Computed values

compound & symmetry & case & expt. & functional & remark & result \\
\hline
(110) TaMoN surface & P4/nmm & 4.3 Å film & - & PBEsol+DMFT & - & electronic heat capacity coefficient γ 4.662 mJ/(mol K²) \\
CaLaPdGe$_{2}$ & C2/m & - & - & r²SCAN & - & energy above hull 63 meV/atom; cohesive energy 4.44 eV/atom; states at Fermi level 0.41 per eV per atom; unenhanced Sommerfeld coefficient 4.80 mJ/(mol K²); density 6.21 g/cm³ \\
B19 TiPd & - & - & - & r²SCAN & - & energy above hull 6 meV/atom; cohesive energy 4.94 eV/atom; states at Fermi level 0.91 per eV per atom; unenhanced Sommerfeld coefficient 4.30 mJ/(mol K²); density 8.25 g/cm³ \\
V$_{5}$As & Cmmm & - & - & r²SCAN & - & energy above hull 74 meV/atom; cohesive energy 4.65 eV/atom; states at Fermi level 0.55 per eV per atom; unenhanced Sommerfeld coefficient 7.74 mJ/(mol K²); density 6.86 g/cm³ \\
Sr$_{3}$Rh$_{4}$Cu$_{2}$ & C2/m & - & - & r²SCAN & - & energy above hull 32 meV/atom; cohesive energy 4.09 eV/atom; states at Fermi level 0.51 per eV per atom; unenhanced Sommerfeld coefficient 10.80 mJ/(mol K²); density 6.85 g/cm³ \\
Ti$_{3}$Zn$_{2}$Ga$_{4}$ & C2/m & - & - & r²SCAN & - & energy above hull 66 meV/atom; cohesive energy 3.54 eV/atom; states at Fermi level 0.33 per eV per atom; unenhanced Sommerfeld coefficient 6.93 mJ/(mol K²); density 6.72 g/cm³ \\
Zr2TiNiPd3As4 & Pm & - & - & r²SCAN & - & energy above hull 50 meV/atom; cohesive energy 4.87 eV/atom; states at Fermi level 0.14 per eV per atom; unenhanced Sommerfeld coefficient 3.6 mJ/(mol K²); density 7.91 g/cm³ \\
BaSn$_{3}$ & R$\bar{3}$m & - & BaSn3 (P63/mmc): formation enthalpy = -46.5 kcal/mol (298 K) & r²SCAN & - & energy above hull 68 meV/atom; cohesive energy 3.41 eV/atom; states at Fermi level 0.50 per eV per atom; unenhanced Sommerfeld coefficient 4.68 mJ/(mol K²); density 6.35 g/cm³; formation energy with spin-orbit coupling -0.455 eV/atom \\
fct CoPt & - & - & - & PBEsol+DMFT & - & electronic heat capacity coefficient γ 44.82 mJ/(mol K²) \\
YNiSi$_{3}$ & Cmmm & - & - & r2SCAN, quasi-harmonic to first order, at constant pressure, with the electrons' part, if any & - & heat capacity at constant pressure at 300 K by r2SCAN 111.5 J/(mol K) \\
Ir4Ni3Ga & I4/mmm & - & - & PBEsol+DMFT & - & electronic heat capacity coefficient γ 22.792 mJ/(mol K²) \\
BaAgIn & Pnma & - & - & r²SCAN & - & energy above hull 46 meV/atom; cohesive energy 2.86 eV/atom; states at Fermi level 0.31 per eV per atom; unenhanced Sommerfeld coefficient 2.19 mJ/(mol K²); density 6.70 g/cm³ \\
Tm2Ni3B6 & Cmmm & - & - & r²SCAN & - & energy above hull 0.0 meV/atom; states at Fermi level 0.33 per eV per atom; unenhanced Sommerfeld coefficient 8.6 mJ/(mol K²); density 8.59 g/cm³; net moment without 4f moments 0.50 μB per formula unit \\
CaIn$_{2}$Bi$_{2}$ & I4/mmm & - & - & r2SCAN+rVV10 & - & energy above hull 134 meV/atom; cohesive energy 2.81 eV/atom; states at Fermi level 0.41 per eV per atom; unenhanced Sommerfeld coefficient 4.75 mJ/(mol K²); density 7.40 g/cm³; formation energy with spin-orbit coupling -0.296 eV/atom \\
Rb$_{2}$SrCu$_{3}$F$_{12}$ & C2/m & - & - & r²SCAN & - & energy above hull 1 meV/atom; cohesive energy 3.92 eV/atom; states at Fermi level 0.21 per eV per atom; unenhanced Sommerfeld coefficient 9.0 mJ/(mol K²); density 4.19 g/cm³ \\
Rh3CuZn4 & Cmcm & - & - & PBEsol+DMFT & - & electronic heat capacity coefficient γ 4.880 mJ/(mol K²) \\
HfPdNiGa & F$\bar{4}$3m & - & - & r²SCAN & - & lowest optical phonon at the zone centre (negative if imaginary) 90.82 cm⁻¹; mean linear thermal expansion coefficient at 300 K 13.66 10⁻⁶/K; mean Grüneisen parameter at 300 K 2.634; heat capacity at constant pressure at 300 K 101.28 J/(mol K); entropy at 298.15 K 166.32 J/(mol K) \\
Ti$_{2}$Cu$_{3}$ & I4/mmm & - & - & r²SCAN & - & energy above hull 40 meV/atom; cohesive energy 4.31 eV/atom; states at Fermi level 0.53 per eV per atom; unenhanced Sommerfeld coefficient 6.20 mJ/(mol K²); density 6.97 g/cm³ \\
Ca2Pt & Fm-3m & - & - & r²SCAN & - & energy above hull 13 meV/atom; cohesive energy 4.09 eV/atom; states at Fermi level 0.22 per eV per atom; unenhanced Sommerfeld coefficient 1.56 mJ/(mol K²); density 5.48 g/cm³; formation energy with spin-orbit coupling -0.770 eV/atom \\
L12 Mn$_{3}$Rh & Pm$\bar{3}$m & - & - & r²SCAN & - & vibrational entropy (50 K) 7.6 J/(mol K); vibrational entropy (100 K) 34.8 J/(mol K); vibrational entropy (200 K) 86.4 J/(mol K); vibrational entropy (298 K) 122.4 J/(mol K); vibrational entropy (600 K) 189.6 J/(mol K); vibrational entropy (1000 K) 240.4 J/(mol K) \\
Zr2Te3 & P21/m & - & - & r2SCAN+rVV10 & - & energy above hull 4 meV/atom; cohesive energy 4.97 eV/atom; states at Fermi level 0.21 per eV per atom; unenhanced Sommerfeld coefficient 2.45 mJ/(mol K²); density 6.56 g/cm³; formation energy with spin-orbit coupling -1.068 eV/atom \\
(10$\bar{1}$0) Nb$_{2}$CrFe$_{3}$ surface & P6$_{3}$/mmc & 8.3 Å film & - & PBEsol+DMFT & - & electronic heat capacity coefficient γ 45.480 mJ/(mol K²) \\
glassy Ti$_{0.76}$Zn$_{0.17}$Ta$_{0.07}$O$_{1.865}$ & - & - & - & r2SCAN+rVV10 & a learned potential made the glass & vibrational entropy at 300 K 2.18 k_B per atom; zero-point energy 72.5 meV/atom \\
Cu$_{2}$HgSiTe$_{3}$Se & Cm & - & - & r2SCAN+rVV10 & - & vibrational entropy (50 K) 61.6 J/(mol K); vibrational entropy (100 K) 140.8 J/(mol K); vibrational entropy (200 K) 253.6 J/(mol K); vibrational entropy (298 K) 327.2 J/(mol K); vibrational entropy (600 K) 463.2 J/(mol K); vibrational entropy (1000 K) 564.0 J/(mol K) \\
V$_{5}$Cr$_{4}$Ni & P4/mmm & - & - & r²SCAN & - & energy above hull 55 meV/atom; cohesive energy 4.21 eV/atom; states at Fermi level 0.82 per eV per atom; unenhanced Sommerfeld coefficient 19.3 mJ/(mol K²); density 6.87 g/cm³ \\
La$_{2}$Ag$_{3}$Sn$_{6}$ & Cmcm & - & - & r²SCAN & - & energy above hull 0.0 meV/atom; cohesive energy 3.71 eV/atom; states at Fermi level 0.39 per eV per atom; unenhanced Sommerfeld coefficient 10.0 mJ/(mol K²); density 7.65 g/cm³; formation energy with spin-orbit coupling -0.434 eV/atom \\
ZrCrB$_{4}$ & Pbam & - & - & r²SCAN & - & energy above hull 0.0 meV/atom; cohesive energy 6.38 eV/atom; states at Fermi level 0.30 per eV per atom; unenhanced Sommerfeld coefficient 4.26 mJ/(mol K²); density 5.70 g/cm³ \\
TaAuZn & P4/nmm & - & - & r²SCAN & - & energy above hull 66 meV/atom; cohesive energy 4.41 eV/atom; states at Fermi level 0.36 per eV per atom; unenhanced Sommerfeld coefficient 2.52 mJ/(mol K²); density 15.01 g/cm³; formation energy with spin-orbit coupling -0.139 eV/atom \\
WMn$_{2}$ & Fd$\bar{3}$m & - & - & PBEsol+DMFT & - & electronic heat capacity coefficient γ 9.801 mJ/(mol K²) \\
Sc2FeCo3 & R-3m & - & - & r²SCAN & - & energy above hull 0.0 meV/atom; cohesive energy 4.76 eV/atom; states at Fermi level 0.64 per eV per atom; unenhanced Sommerfeld coefficient 9.12 mJ/(mol K²); density 6.42 g/cm³ \\
La$_{3}$Ni$_{2}$B$_{2}$N$_{3}$ & I4/mmm & - & Sommerfeld coefficient = 26 mJ/(mol K²) (roughly, with some nitrogen vacancies, from the low-temperature heat capacity, on a polycrystal) & r²SCAN & - & superconducting gap 0.21 meV; gap spread 69 %; London penetration depth 57 nm; coherence length 360 nm; Sommerfeld coefficient with phonon enhancement 12 mJ/(K² mol of formula units); states of both spins at Fermi level 0.35 per eV per atom \\
ZrRh3B & Pm-3m & - & - & r²SCAN & - & isochoric heat capacity (50 K) 35.0 J/(mol K); isochoric heat capacity (100 K) 72.5 J/(mol K); isochoric heat capacity (200 K) 97.5 J/(mol K); isochoric heat capacity (298 K) 108.5 J/(mol K); isochoric heat capacity (600 K) 119.5 J/(mol K); isochoric heat capacity (1000 K) 123.0 J/(mol K) \\